Computed values

Pd, (001) plane strained biaxially by +0.75% by r2SCAN -> 300 K lattice-scattering resistivity in the basal plane 9.727 micro-ohm cm, e-ph resistivity at 300 K (I ∥ c) 9.937 micro-ohm cm, e-ph coupling constant 0.402, 300 K electron mean free path 7.639 nm; vs experiment: unstrained Pd (Fm-3m): resistivity 10.7 μΩ cm (291 K, conductivity), resistivity 11 μΩ cm (293 K)
cubic Laves phase Mo2Zr, (001) plane strained biaxially by +1.2% by PBEsol -> 300 K lattice-scattering resistivity in the basal plane 13.17 micro-ohm cm, e-ph resistivity at 300 K (I ∥ c) 13.53 micro-ohm cm, e-ph coupling constant 0.296, 300 K electron mean free path 9.297 nm
CY2 (R-3m), (0001) plane strained biaxially by -1% by PBEsol -> 300 K lattice-scattering resistivity in the basal plane 36.12 micro-ohm cm, e-ph resistivity at 300 K (I ∥ c) 91.82 micro-ohm cm, e-ph coupling constant 0.287, 300 K electron mean free path 4.489 nm; vs experiment: unstrained CY2 (R-3m): resistivity 217 μΩ cm (polycrystal, 300 K), resistivity 446 μΩ cm (293 K)
γ-CMo, pressure: 15 GPa by PBEsol -> 300 K lattice-scattering resistivity in the basal plane 6.215 micro-ohm cm, e-ph resistivity at 300 K (I ∥ c) 7.232 micro-ohm cm, e-ph coupling constant 0.168, 300 K electron mean free path 26.27 nm; vs experiment: CMo (hexagonal) at ambient pressure: resistivity 50 μΩ cm; CMo (phase not stated) at ambient pressure: electron–phonon coupling constant 0.67
B2CNi2Y (I4/mmm), (001) plane strained biaxially by -1% by PBEsol -> 300 K lattice-scattering resistivity in the basal plane 29.98 micro-ohm cm, e-ph resistivity at 300 K (I ∥ c) 35.41 micro-ohm cm, e-ph coupling constant 0.670, 300 K electron mean free path 3.992 nm; vs experiment: unstrained B2CNi2Y (I4/mmm): resistivity 50 μΩ cm (polycrystal, 300 K, four-probe)
As2Ta (I4/mmm) by PBEsol -> 300 K lattice-scattering resistivity in the basal plane 13.18 micro-ohm cm, e-ph resistivity at 300 K (I ∥ c) 13.71 micro-ohm cm, e-ph coupling constant 0.762, 300 K electron mean free path 6.422 nm
NaTl-type AlLi, under uniaxial strain of -1.5% in the [111] direction by r2SCAN -> 300 K lattice-scattering resistivity in the basal plane 32.90 micro-ohm cm, e-ph resistivity at 300 K (I ∥ c) 39.72 micro-ohm cm, e-ph coupling constant 0.210, 300 K electron mean free path 17.06 nm; vs experiment: unstrained AlLi (Fd-3m): resistivity 21 μΩ cm (295 K); unstrained AlLi (NaTl type, Fd-3m): resistivity 10 μΩ cm (approximate value)
rock-salt LaS (Fm-3m), +1% biaxial strain in the (001) plane by r2SCAN -> 300 K lattice-scattering resistivity in the basal plane 19.34 micro-ohm cm, e-ph resistivity at 300 K (I ∥ c) 17.68 micro-ohm cm, e-ph coupling constant 0.441, 300 K electron mean free path 6.411 nm; vs experiment: unstrained LaS (NaCl type, Fm-3m): resistivity 30 μΩ cm
cubic CTi, (001) plane strained biaxially by -1.6% by r2SCAN -> 300 K lattice-scattering resistivity in the basal plane 10.40 micro-ohm cm, e-ph resistivity at 300 K (I ∥ c) 11.63 micro-ohm cm, e-ph coupling constant 0.199, 300 K electron mean free path 25.46 nm; vs experiment: unstrained CTi (Fm-3m): resistivity 50 μΩ cm (293 K, density 4.5 g/cm3), resistivity 70 μΩ cm (ceramic, 293 K)
L12 MgAg3 (Pm-3m), -0.8% biaxial strain in the (001) plane by PBEsol -> 300 K lattice-scattering resistivity in the basal plane 2.988 micro-ohm cm, e-ph resistivity at 300 K (I ∥ c) 2.937 micro-ohm cm, e-ph coupling constant 0.178, 300 K electron mean free path 29.34 nm
Ti2CSn MAX phase (P63/mmc), +2% uniaxial strain along [0001], other dimensions held by PBEsol -> 300 K lattice-scattering resistivity in the basal plane 12.02 micro-ohm cm, e-ph coupling constant 0.263, 300 K electron mean free path 9.981 nm
rock-salt ZrN (Fm-3m), +1.2% biaxial strain in the (001) plane by PBEsol -> 300 K lattice-scattering resistivity in the basal plane 13.06 micro-ohm cm, e-ph resistivity at 300 K (I ∥ c) 11.06 micro-ohm cm, e-ph coupling constant 0.728, 300 K electron mean free path 5.603 nm; vs experiment: unstrained ZrN (Fm-3m): electron–phonon coupling constant 0.67; unstrained ZrN (fcc, Fm-3m): resistivity 21 μΩ cm; unstrained ZrN (rock-salt, Fm-3m): resistivity 13.6 μΩ cm (bulk, approximate)